First-principles data

2H-CuScO2 in P63/mmc, Sc on Cu's site
functional: r²SCAN with HSE06 band edges
remark: further charges may be stable
full width at half maximum of the emission band at room temperature for hole capture at charge +1: 0.45 eV

Ir4 Sc3 Zn1 in P4/mmm
functional: r2SCAN
density of states at the Fermi level: 0.26 per eV per atom

C1 Ga2 O1 in I-42d
functional: SevenNet-0 (machine-learned potential)
Voigt–Reuss–Hill shear modulus: 42.26 GPa
aggregate Young's modulus Y (VRH): 114.7 GPa
single-crystal elastic constant C11: 159.6 GPa
single-crystal elastic constant C12: 127.3 GPa
single-crystal elastic constant C13: 113.4 GPa
single-crystal elastic constant C33: 178.2 GPa

Ce2SnAt2 in R-3m
functional: r²SCAN+rVV10
D<sub>calc</sub>: 6.71 g/cm^3
spin-orbit-corrected formation energy per atom: -1.003 eV per atom

Ag1 Al2 Au2 La1 in P-3m1
functional: r2SCAN
n(Au 5d) per atom summed over filled states: 9.6
occupied Au 5d band center relative to the Fermi level: -5.42 eV
n(Al 3p) per atom summed over filled states: 2.4
occupied Al 3p band center relative to the Fermi level: -3.36 eV

Ga1 In1 O7 Zn4 in P6<sub>3</sub>/mmc
functional: r2SCAN
remark: without LO-TO splitting
top zone-centre optical mode: 638 cm^-1

SrCaLaSbO6 in P-1
functional: r2SCAN
computed band gap: 4.3 eV

Ag2 Ba1 Ga1 Ge1 in P4/nmm
functional: r2SCAN
atomic volume: 23 Å^3/atom

Cl6 Cs1 Rb1 U1 in P-31c
functional: HSE06
largest absolute integrated magnetization in any U atomic sphere: 1.88 μ_B

gallium nitride covered by a-Ti<sub>0.6</sub>P<sub>0.4</sub>O<sub>2.2</sub>
functional: r²SCAN with hybrid band edges
remark: a learned potential made the glass
valence-band edge of GaN above that of Ti<sub>0.6</sub>P<sub>0.4</sub>O<sub>2.2</sub>: 1.369 eV

Be15MoO16 in I-43m, no spin
functional: r2SCAN
E<sub>f</sub>: -2.6 eV per atom

YZn(100)/lithium fluoride (100) stack
functional: r²SCAN+rVV10
remark: this method failed a lab check: work of separation
interfacial work of separation: 0.290 J m⁻²

MgZnSe2 in R3m
functional: r²SCAN+rVV10
effective mass of electrons: 0.17 m₀

V<sub>4</sub>AlC<sub>3</sub> MAX phase
functional: r2SCAN
mean onsite force constant of the vanadium atoms: 284 N/m
mean onsite force constant of the aluminum atoms: 120 N/m
mean onsite force constant of the carbon atoms: 299 N/m

Pt2 Sc1 Sn2 Ta1 in Pmn2<sub>1</sub>
functional: r2SCAN
Pugh's ductility index (B/G): 2.16
compressional wave velocity: 4.58 km/s
shear wave velocity: 2.45 km/s
Debye velocity: 2.74 km/s
T<sub>Debye</sub>: 296 K
κ<sub>L</sub>,min: 0.70 W m-1 K-1

Al1 Be1 Ga1 Se4 in I-4
functional: r2SCAN
m<sub>e</sub>* (DOS): 0.45 m₀
N<sub>c</sub> at room temperature: 7.7e+18 cm⁻³
gap to the next-higher conduction band: 0.31 eV
m<sub>h</sub>*: 0.74 m₀
hole density-of-states effective mass: 2.5 m₀
valence band effective density of states N<sub>v</sub> at room temperature: 1e+20 cm⁻³

As2 Ga1 Li1 Zn1 in P-4m2
functional: r2SCAN
elastic shear modulus: 47 GPa
E-modulus: 113 GPa

Ir1 Ru1 V2 in P2<sub>1</sub>/m
functional: r2SCAN
remark: metallic, and in good metals electrons carry most of the heat
Pugh's ductility index (B/G): 2.58
compressional wave velocity: 5.77 km/s
shear wave velocity: 2.92 km/s
Debye velocity: 3.27 km/s
T<sub>Debye</sub>: 408 K
κ<sub>L</sub>,min: 1.1 W m-1 K-1

Ba3Sr4O7 in Immm, Er on Sr's site, site 4i at 0 0 0.43, in the growth that favours it most
functional: r²SCAN with HSE06 band edges
E<sub>form</sub> (E<sub>F</sub> at midgap): -0.98 eV

Ag1 Pt3 in Cmmm
functional: PBEsol
atomic volume: 15 Å^3/atom
measured: Ag1 Pt3 (Pm-3m): volume 14.83 Å³/atom (diffraction)

Cd1 Pb3 S1 Se2 Te1 in Amm2
functional: r2SCAN
lowest zone-centre optic mode frequency (negative when imaginary): 28.58 cm^-1

Ni2 Sc3 Zr2 in C2/m
functional: r2SCAN
Drude plasma energy ħΩ_p: 2.39 eV
root-mean-square Fermi velocity: 2.27 ×10⁵ m/s
ρ·λ: 20.9 ×10⁻¹⁶ Ω m²
minimum unscreened plasma frequency: 1.54 eV
max. plasma freq.: 3.32 eV
figure of merit ρλ along the optimal transport axis: 11.7 ×10⁻¹⁶ Ω m²

Al4 Co1 Ge2 Y2, (001)-oriented slab, ≈10-Å-thick layer with the outermost Y substituted by Sc, indices in the ordered crystal's lattice basis
functional: AM05
computed band gap: 0.0 eV

Bi1 Li1 O2 in Ibam
functional: r²SCAN+rVV10
E<sub>f</sub>: -1.6 eV per atom